Calculated properties

ordered LaNi2Ge0.5Si1.5 (No. 115) by r2SCAN -> energy above hull (E_hull) 28 meV atom⁻¹, E_coh per atom 5.18 eV atom⁻¹, density of states at the Fermi level 0.64 per eV per atom, bare linear specific-heat coefficient γ_b 7.50 mJ/(mol K²), calculated density 6.81 g/cm3
Y3Mg (No. 123) by r2SCAN -> energy above hull (E_hull) 31 meV atom⁻¹, E_coh per atom 3.54 eV atom⁻¹, density of states at the Fermi level 0.99 per eV per atom, bare linear specific-heat coefficient γ_b 9.32 mJ/(mol K²), calculated density 3.92 g/cm3
La2RhAg (No. 166) by r2SCAN -> energy above hull (E_hull) 63 meV atom⁻¹, E_coh per atom 4.54 eV atom⁻¹, density of states at the Fermi level 0.38 per eV per atom, bare linear specific-heat coefficient γ_b 3.60 mJ/(mol K²), calculated density 7.10 g/cm3
PtAgZn2 (No. 225) by r2SCAN -> energy above hull (E_hull) 38 meV atom⁻¹, E_coh per atom 3.22 eV atom⁻¹, density of states at the Fermi level 0.28 per eV per atom, bare linear specific-heat coefficient γ_b 2.68 mJ/(mol K²), calculated density 12.21 g/cm3, E_form (SOC) -0.327 eV atom⁻¹
Ba2ZnPtO6 (No. 225) by r2SCAN -> energy above hull (E_hull) 27 meV atom⁻¹, E_coh per atom 4.62 eV atom⁻¹, density of states at the Fermi level 0.31 per eV per atom, bare linear specific-heat coefficient γ_b 7.3 mJ/(mol K²), calculated density 7.89 g/cm3, E_form (SOC) -1.814 eV atom⁻¹
Nb6RuPd (Pm-3) by r2SCAN -> energy above hull (E_hull) 15 meV atom⁻¹, E_coh per atom 6.33 eV atom⁻¹, density of states at the Fermi level 0.70 per eV per atom, bare linear specific-heat coefficient γ_b 13.28 mJ/(mol K²), calculated density 9.25 g/cm3
Rh2IrPd (R-3m) by r2SCAN -> energy above hull (E_hull) 39 meV atom⁻¹, E_coh per atom 5.51 eV atom⁻¹, density of states at the Fermi level 1.22 per eV per atom, bare linear specific-heat coefficient γ_b 11.52 mJ/(mol K²), calculated density 14.82 g/cm3, E_form (SOC) 0.013 eV atom⁻¹
Rb4ThPu3Se8 (No. 166) by r2SCAN+rVV10 -> energy above hull (E_hull) 0.0 meV atom⁻¹, E_coh per atom 4.49 eV atom⁻¹, density of states at the Fermi level 0.59 per eV per atom, bare linear specific-heat coefficient γ_b 22.4 mJ/(mol K²), calculated density 6.25 g/cm3, E_form (SOC) -1.817 eV atom⁻¹
Ti3InO (No. 221) by r2SCAN -> energy above hull (E_hull) 52 meV atom⁻¹, E_coh per atom 5.10 eV atom⁻¹, density of states at the Fermi level 0.64 per eV per atom, bare linear specific-heat coefficient γ_b 7.50 mJ/(mol K²), calculated density 6.14 g/cm3
Y4AgIn3 (P4/mmm) by r2SCAN -> energy above hull (E_hull) 20 meV atom⁻¹, E_coh per atom 3.86 eV atom⁻¹, density of states at the Fermi level 0.60 per eV per atom, bare linear specific-heat coefficient γ_b 11.28 mJ/(mol K²), calculated density 6.48 g/cm3
Ag2Zn2F7 (Fd-3m) by r2SCAN -> energy above hull (E_hull) 11 meV atom⁻¹, E_coh per atom 3.33 eV atom⁻¹, density of states at the Fermi level 0.23 per eV per atom, bare linear specific-heat coefficient γ_b 6.1 mJ/(mol K²), calculated density 5.71 g/cm3
NpPu2F8 (No. 12) by r2SCAN+U -> energy above hull (E_hull) 45 meV atom⁻¹, density of states at the Fermi level 0.84 per eV per atom, bare linear specific-heat coefficient γ_b 21.8 mJ/(mol K²), calculated density 9.54 g/cm3, D(E_F) with spin-orbit interaction 0.86 per eV per atom
La2PdCuAs2O2 (No. 115) by r2SCAN -> energy above hull (E_hull) 7 meV atom⁻¹, E_coh per atom 5.40 eV atom⁻¹, density of states at the Fermi level 0.36 per eV per atom, bare linear specific-heat coefficient γ_b 6.80 mJ/(mol K²), calculated density 7.12 g/cm3
Ba2YMnO6 (No. 225) by r2SCAN+U -> energy above hull (E_hull) 53 meV atom⁻¹, density of states at the Fermi level 0.40 per eV per atom, bare linear specific-heat coefficient γ_b 9.3 mJ/(mol K²), calculated density 6.05 g/cm3
Sc2MgAu2Zn2Al (P-4m2) by r2SCAN -> energy above hull (E_hull) 41 meV atom⁻¹, E_coh per atom 3.47 eV atom⁻¹, density of states at the Fermi level 0.26 per eV per atom, bare linear specific-heat coefficient γ_b 4.96 mJ/(mol K²), calculated density 8.00 g/cm3, E_form (SOC) -0.599 eV atom⁻¹
LaCuP (No. 194) by r2SCAN -> energy above hull (E_hull) 86 meV atom⁻¹, E_coh per atom 4.87 eV atom⁻¹, density of states at the Fermi level 0.75 per eV per atom, bare linear specific-heat coefficient γ_b 5.28 mJ/(mol K²), calculated density 6.45 g/cm3
BaPt5Ga2 (No. 71) by r2SCAN -> energy above hull (E_hull) 53 meV atom⁻¹, E_coh per atom 5.22 eV atom⁻¹, density of states at the Fermi level 0.30 per eV per atom, bare linear specific-heat coefficient γ_b 5.60 mJ/(mol K²), calculated density 14.14 g/cm3, E_form (SOC) -0.667 eV atom⁻¹
BaFe2H6 (P6/mmm) by r2SCAN -> energy above hull (E_hull) 10 meV atom⁻¹, E_coh per atom 3.08 eV atom⁻¹, density of states at the Fermi level 0.16 per eV per atom, bare linear specific-heat coefficient γ_b 3.33 mJ/(mol K²), calculated density 4.57 g/cm3
La2PdCuZn4 (No. 38) by r2SCAN -> energy above hull (E_hull) 16 meV atom⁻¹, E_coh per atom 3.19 eV atom⁻¹, density of states at the Fermi level 0.40 per eV per atom, bare linear specific-heat coefficient γ_b 7.44 mJ/(mol K²), calculated density 7.57 g/cm3
BaCaF5 (No. 47) by r2SCAN -> energy above hull (E_hull) 63 meV atom⁻¹, E_coh per atom 4.77 eV atom⁻¹, density of states at the Fermi level 0.57 per eV per atom, bare linear specific-heat coefficient γ_b 9.31 mJ/(mol K²), calculated density 4.44 g/cm3
Cu8Zn3Si (P1) by r2SCAN -> energy above hull (E_hull) 27 meV atom⁻¹, E_coh per atom 3.42 eV atom⁻¹, density of states at the Fermi level 0.26 per eV per atom, bare linear specific-heat coefficient γ_b 7.3 mJ/(mol K²), calculated density 8.45 g/cm3
CrB-type NbB by r2SCAN -> energy above hull (E_hull) 0.0 meV atom⁻¹, E_coh per atom 7.16 eV atom⁻¹, density of states at the Fermi level 0.23 per eV per atom, bare linear specific-heat coefficient γ_b 1.10 mJ/(mol K²), calculated density 7.54 g/cm3; vs experiment: Sommerfeld coefficient 1.39 mJ/(mol K²) (roughly), density 7.6 g/cm³ (orthorhombic, calculated from the unit cell)
Ag4OF3 (C2/m) by r2SCAN -> energy above hull (E_hull) 73 meV atom⁻¹, E_coh per atom 2.96 eV atom⁻¹, density of states at the Fermi level 0.33 per eV per atom, bare linear specific-heat coefficient γ_b 6.32 mJ/(mol K²), calculated density 7.50 g/cm3
Sr3Ni2In3 (Cmcm) by r2SCAN -> energy above hull (E_hull) 89 meV atom⁻¹, E_coh per atom 3.07 eV atom⁻¹, density of states at the Fermi level 0.52 per eV per atom, bare linear specific-heat coefficient γ_b 9.84 mJ/(mol K²), calculated density 5.59 g/cm3
Pt4CuZn5 (No. 123) by r2SCAN -> energy above hull (E_hull) 26 meV atom⁻¹, E_coh per atom 3.91 eV atom⁻¹, density of states at the Fermi level 0.24 per eV per atom, bare linear specific-heat coefficient γ_b 5.7 mJ/(mol K²), calculated density 14.05 g/cm3, E_form (SOC) -0.488 eV atom⁻¹
Sr2Rh2Cu3 (No. 12) by r2SCAN -> energy above hull (E_hull) 32 meV atom⁻¹, E_coh per atom 3.89 eV atom⁻¹, density of states at the Fermi level 0.36 per eV per atom, bare linear specific-heat coefficient γ_b 5.95 mJ/(mol K²), calculated density 6.83 g/cm3
Mo2Ru3Ga (No. 123) by r2SCAN -> energy above hull (E_hull) 85 meV atom⁻¹, E_coh per atom 5.58 eV atom⁻¹, density of states at the Fermi level 0.83 per eV per atom, bare linear specific-heat coefficient γ_b 11.70 mJ/(mol K²), calculated density 10.99 g/cm3
EuLuSe2 (R-3m) by r2SCAN -> energy above hull (E_hull) 0.0 meV atom⁻¹, E_coh per atom 4.97 eV atom⁻¹, density of states at the Fermi level 0.37 per eV per atom, bare linear specific-heat coefficient γ_b 3.52 mJ/(mol K²), calculated density 8.11 g/cm3
HgCd2In2Br6 (No. 10) by r2SCAN+rVV10 -> energy above hull (E_hull) 51 meV atom⁻¹, E_coh per atom 2.39 eV atom⁻¹, density of states at the Fermi level 0.03 per eV per atom, bare linear specific-heat coefficient γ_b 0.9 mJ/(mol K²), calculated density 5.91 g/cm3, E_form (SOC) -0.785 eV atom⁻¹
FeRhPt2 (No. 123) by r2SCAN -> energy above hull (E_hull) 0.0 meV atom⁻¹, E_coh per atom 5.64 eV atom⁻¹, density of states at the Fermi level 0.63 per eV per atom, bare linear specific-heat coefficient γ_b 5.96 mJ/(mol K²), calculated density 15.95 g/cm3, E_form (SOC) -0.262 eV atom⁻¹
BaMnFeP2 (No. 119) by r2SCAN -> energy above hull (E_hull) 50 meV atom⁻¹, E_coh per atom 4.22 eV atom⁻¹, density of states at the Fermi level 0.27 per eV per atom, bare linear specific-heat coefficient γ_b 3.20 mJ/(mol K²), calculated density 5.11 g/cm3
CaPtAl4 (Pmma) by r2SCAN -> energy above hull (E_hull) 88 meV atom⁻¹, E_coh per atom 4.34 eV atom⁻¹, density of states at the Fermi level 0.21 per eV per atom, bare linear specific-heat coefficient γ_b 3.00 mJ/(mol K²), calculated density 5.08 g/cm3, E_form (SOC) -0.645 eV atom⁻¹